DFT results

According to r2SCAN, Al1 Ga2 O6 Sc1 (C2/c, #15) (remark: without LO-TO splitting) has an ω_max(Γ) of 775 cm⁻¹.

At the r2SCAN level, Ag3 F8 Zn1 (Cm, #8) (remark: without LO-TO splitting) shows an ω_max(Γ) of 530 cm⁻¹.

According to r2SCAN+U, rhombohedral CoZrF6 (remark: without LO-TO splitting) has an ω_max(Γ) of 640 cm⁻¹.

According to BLYP, Ag1 O2 Tl1 (R-3m, #166) (remark: without LO-TO splitting) has an ω_max(Γ) of 475 cm⁻¹.

According to r2SCAN, Ag2 Cd1 S4 Si1 (I-42m, #121) (remark: without LO-TO splitting) has an ω_max(Γ) of 503 cm⁻¹.

According to PBEsol, Al4 In3 P7 (R3m, #160) (+3.6% [1-100] uniaxial strain) (remark: without LO-TO splitting) has an ω_max(Γ) of 455 cm⁻¹.

According to HSE06, Ca1 Mo1 O6 Pb2 (C2/m, #12) (remark: without LO-TO splitting) has an ω_max(Γ) of 796 cm⁻¹.

According to r2SCAN, Co1 In1 Mo1 Rh5 (Pmmm, #47) (remark: without LO-TO splitting) has an ω_max(Γ) of 242 cm⁻¹.

According to PET-OMat-S (machine-learned potential), Ni6CuAgGa4 (I4/mmm) (remark: doubtful: it relaxed to a cell whose proportions differ from the given one's by over 8%; without LO-TO splitting) has an ω_max(Γ) of 250 cm⁻¹.

According to PBEsol, Fe5 Mn1 (F-43m, #216) (external pressure of 5 GPa) (remark: without LO-TO splitting) has an ω_max(Γ) of 486 cm⁻¹.

According to r2SCAN, Hg2Zn4SeTe5 (P3m1) (remark: without LO-TO splitting) has an ω_max(Γ) of 217 cm⁻¹.

Measurements on SiC (F-43m) find a highest zone-centre phonon of 797.5 cm⁻¹ (3C (zinc blende), 292 K, FTIR reflectance). At the SCAN level, 3C-SiC (remark: without LO-TO splitting) shows an ω_max(Γ) of 798 cm⁻¹.

According to PBEsol, C1 Ge1 Sn4 (Cm, #8) (remark: without LO-TO splitting) has an ω_max(Γ) of 590 cm⁻¹.

According to SevenNet-l3i5 (machine-learned potential), As1 Ca1 Na1 O4 (I-4, #82) (remark: without LO-TO splitting) has an ω_max(Γ) of 793 cm⁻¹.

At the PET-OMAD-S (machine-learned potential) level, ScAlO3 (P21/m) (remark: without LO-TO splitting) shows an ω_max(Γ) of 784 cm⁻¹.

According to PBEsol, Cu2 La1 Sn3 (P6/mmm, #191) (at the lattice parameters of LaCu2Ga3) (remark: without LO-TO splitting) has an ω_max(Γ) of 357 cm⁻¹.

According to PBEsol, Au4 Lu1 Sn1 (P6/mmm, #191) (remark: without LO-TO splitting) has an ω_max(Γ) of 166 cm⁻¹.

At the r2SCAN+U level, Al1 O5 Sr2 V1 (Ima2, #46) (remark: without LO-TO splitting) shows an ω_max(Γ) of 840 cm⁻¹.

At the r2SCAN level, V4 Zn5 (I4/mmm, #139) (remark: without LO-TO splitting) shows an ω_max(Γ) of 304 cm⁻¹.

According to LDA, C3 Mg2 (C2/m, #12) (+3.6% [001] uniaxial strain) (remark: without LO-TO splitting) has an ω_max(Γ) of 1748 cm⁻¹.

Measurements on Nb2O5 (C2/m) find a highest zone-centre phonon of 995 cm⁻¹ (N, 298 K). According to PBEsol, Nb2O5 (C2/m) (remark: doubtful: a label or description may not fit the structure that was computed; without LO-TO splitting) has an ω_max(Γ) of 953 cm⁻¹.

At the SevenNet-l3i5 (machine-learned potential) level, Cu2ZnGeTe4 (I-4) (-2% uniaxial strain along [100]) (remark: without LO-TO splitting) shows an ω_max(Γ) of 210 cm⁻¹.

According to r2SCAN, Sn4SSe3 (R-3m) (-1.2% uniaxial strain along [1-100]) (remark: without LO-TO splitting) has an ω_max(Γ) of 202 cm⁻¹.

According to HSE06, Bi1 La1 Rb2 S4 (P2/m, #10) (external pressure of 4 GPa) (remark: without LO-TO splitting) has an ω_max(Γ) of 278 cm⁻¹.

At the HISS level, CaPtSiGe2 (I4mm) (+2.4% biaxial strain in the (110) plane) (remark: without LO-TO splitting) shows an ω_max(Γ) of 354 cm⁻¹.

According to PBEsol, Cd4 Mg1 S3 Te2 (R3m, #160) (remark: without LO-TO splitting) has an ω_max(Γ) of 294 cm⁻¹.

According to HSE06, Cd3HgSe4 (I-42m) (remark: without LO-TO splitting) has an ω_max(Γ) of 187 cm⁻¹.

At the r2SCAN level, Zr9Ni2P4 (P4/mbm) (remark: without LO-TO splitting) shows an ω_max(Γ) of 351 cm⁻¹.

At the PET-OMAD-S (machine-learned potential) level, Ag1 S2 Y1 (C2/m, #12) (remark: without LO-TO splitting) shows an ω_max(Γ) of 311 cm⁻¹.

According to PET-OMat-S (machine-learned potential), stannite Cu2MnSnS4 (I-42m) (+1.5% biaxial strain in the (110) plane, other dimensions held) (remark: without LO-TO splitting) has an ω_max(Γ) of 303 cm⁻¹.

According to r2SCAN, SrRuTeO6 (P312) (-0.8% uniaxial strain along [0001]) (remark: without LO-TO splitting) has an ω_max(Γ) of 674 cm⁻¹.

According to AM05, L10 AuCu (+2% [100] uniaxial strain) (remark: without LO-TO splitting) has an ω_max(Γ) of 204 cm⁻¹.